Simulation summary

BaF4O4Pd2Sr3 (P4mm)
functional: HSE
theoretical band gap: 0.36 eV

F8Rb2Rh (C2/m)
functional: r²SCAN
theoretical band gap: 0.49 eV

AlSiSe (R-3m)
functional: HSE06 with spin-orbit coupling
theoretical band gap: 1.90 eV

Fe5Ni (C2/m), (010) surface, 7.3 Å film
functional: HSE
remark: not the ground state
theoretical band gap: 0.00 eV

2H-CuO2Y, biaxial ε_∥ = -2.4%, (10-10) plane
functional: GW (G₀W₀@HSE06)
theoretical band gap: 4.02 eV
observed: unstrained CuO2Y (phase not stated): optical gap 3.5 eV

olivine-type BeF4Na2
functional: r2SCAN+rVV10
theoretical band gap: 7.69 eV

Ac2PuSe6Tl3 (C2/m)
functional: HSE
theoretical band gap: 2.20 eV

InMg2Rh3 (Cmmm), uniaxially strained by -2.25% along [100]
functional: MS0
theoretical band gap: 0.00 eV

GeMg4N8Si3 (P1), uniaxially strained by +2.4% along [010]
functional: HSE
theoretical band gap: 5.01 eV

AsBa4Cl2Sb (P2/m)
functional: HSE
theoretical band gap: 1.38 eV

As4CoMn (P2/m)
functional: HSE
theoretical band gap: 0.00 eV

Te4VZr (P-1)
functional: r2SCAN+rVV10
theoretical band gap: 0.00 eV

CsRb2CdF5 (Immm), -0.75% biaxial strain in the (100) plane
functional: HSE
theoretical band gap: 6.29 eV

Se3Zr (P2_1/m), shear strain of +2.25% between the [010] and [100] directions
functional: r2SCAN+rVV10
theoretical band gap: 0.62 eV
observed: Se3Zr (P21/m): optical gap 1.1 eV (for indirect transitions, at room temperature, from a Tauc plot of absorption, on a single crystal)

Mg2O7V2 (C2/c)
functional: HSE
theoretical band gap: 4.73 eV

B2MgS6Sr2 (C2/m)
functional: GGA-PBEsol
theoretical band gap: 1.49 eV

SrPt2B2 (Fddd)
functional: vdW-DF3-opt2
theoretical band gap: 0.00 eV

ErNd3O8Rb4 (R-3m)
functional: HSE
remark: 4f levels left out
theoretical band gap: 4.81 eV

C17H20O (Cc)
functional: HSE
theoretical band gap: 4.51 eV

Ag2BiInS4 (Pmn21)
functional: HSE
theoretical band gap: 1.90 eV

Dy2NiO6Ru double perovskite
functional: r²SCAN
remark: 4f levels left out
theoretical band gap: 0.61 eV

RuAlSi (P-1)
functional: HSE
theoretical band gap: 0.00 eV

Y3RhPt2 (Cmmm)
functional: r²SCAN
theoretical band gap: 0.00 eV

CsHg2GaSe4 (I222)
functional: HISS
theoretical band gap: 2.75 eV